Computed values

[DFT (r2SCAN)] Lu2Se (P6_3/mmc): site magnetic moment (max.) = 0.20 μB, μ0M = 0.19 T, magnitude of the spin polarization at the Fermi level = 53 %, magnetic energy difference ΔE = E_other − EFM (lowest-energy other order) = 6 meV per magnetic atom
[DFT (r2SCAN)] Sr4Cu2O7 (C2/m): site magnetic moment (max.) = 0.24 μB, μ0M = 0.00 T, magnitude of the spin polarization at the Fermi level = 0.00 %, magnetic energy difference ΔE = E_other − EFM (lowest-energy other order) = -15 meV per magnetic atom
[DFT (r2SCAN)] MoCoPt2 (Cmcm): site magnetic moment (max.) = 1.94 μB, μ0M = 0.00 T, magnitude of the spin polarization at the Fermi level = 0.00 %, magnetic energy difference ΔE = E_other − EFM (lowest-energy other order) = -66 meV per magnetic atom
[hybrid DFT (HSE06)] Eu4WO7 (P21): site magnetic moment (max.) = 6.77 μB, μ0M = 1.76 T, magnetic energy difference ΔE = E_other − EFM (lowest-energy other order) = 1 meV per magnetic atom
[r2SCAN+U] Li8Mn3GeO9 (P31m): site magnetic moment (max.) = 3.89 μB, μ0M = 0.00 T, magnetic energy difference ΔE = E_other − EFM (lowest-energy other order) = -165 meV per magnetic atom
[r2SCAN+rVV10] Fe3Co7 (P4/mmm): site magnetic moment (max.) = 3.05 μB, μ0M = 2.28 T, magnitude of the spin polarization at the Fermi level = 51 %, magnetic energy difference ΔE = E_other − EFM (lowest-energy other order) = 124 meV per magnetic atom; vs observed: Fe3Co7 (Im-3m): saturation magnetisation = 1.933 T (298 K)
[DFT (r2SCAN)] Co5Ge (P21/m): site magnetic moment (max.) = 1.95 μB, μ0M = 1.48 T, magnitude of the spin polarization at the Fermi level = 61 %, magnetic energy difference ΔE = E_other − EFM (lowest-energy other order) = 84 meV per magnetic atom
[r2SCAN+rVV10] Fe2As (P4/nmm): site magnetic moment (max.) = 2.91 μB, μ0M = 0.00 T, magnitude of the spin polarization at the Fermi level = 0.00 %, magnetic energy difference ΔE = E_other − EFM (lowest-energy other order) = -5.7 meV per magnetic atom; vs observed: ordered moment = 1.28 μB (for Fe, neutron diffraction)
[DFT (r2SCAN)] CrNiP2 (P6_3/mmc): site magnetic moment (max.) = 1.17 μB, μ0M = 0.00 T, magnitude of the spin polarization at the Fermi level = 0.00 %, magnetic energy difference ΔE = E_other − EFM (lowest-energy other order) = -21 meV per magnetic atom
[r2SCAN+U] Y2NiSiO6 (P-1) (remark: the magnetic order is undecided): site magnetic moment (max.) = 1.68 μB, μ0M = 0.18 T, magnetic energy difference ΔE = E_other − EFM (lowest-energy other order) = 0.0 meV per magnetic atom
[DFT (r2SCAN)] CePd2Sn3 (Pbcm) (remark: the magnetic order is undecided): site magnetic moment (max.) = 1.04 μB, μ0M = 0.00 T, magnitude of the spin polarization at the Fermi level = 0.00 %, magnetic energy difference ΔE = E_other − EFM (lowest-energy other order) = -1 meV per magnetic atom
[DFT (r2SCAN)] MnV2O5 (Cmcm): site magnetic moment (max.) = 3.71 μB, μ0M = 0.00 T, magnetic energy difference ΔE = E_other − EFM (lowest-energy other order) = -13 meV per magnetic atom
[r2SCAN+U] Ni3BBrO8 (R-3m): site magnetic moment (max.) = 1.67 μB, μ0M = 0.00 T, magnetic energy difference ΔE = E_other − EFM (lowest-energy other order) = -4 meV per magnetic atom
[DFT (r2SCAN)] HfFeAl (Amm2) (remark: the magnetic order is undecided): site magnetic moment (max.) = 2.42 μB, μ0M = 0.00 T, magnitude of the spin polarization at the Fermi level = 0.00 %, magnetic energy difference ΔE = E_other − EFM (lowest-energy other order) = -8 meV per magnetic atom
[r2SCAN+U] Ba6Mg2MnZrMo2O18 (I4/mmm): site magnetic moment (max.) = 2.61 μB, μ0M = 0.00 T, magnetic energy difference ΔE = E_other − EFM (lowest-energy other order) = -5.7 meV per magnetic atom
[DFT (r2SCAN)] IrSiO4 (Pmma) (remark: the magnetic order is undecided): site magnetic moment (max.) = 0.12 μB, μ0M = 0.00 T, magnitude of the spin polarization at the Fermi level = 0.00 %, magnetic energy difference ΔE = E_other − EFM (lowest-energy other order) = -3 meV per magnetic atom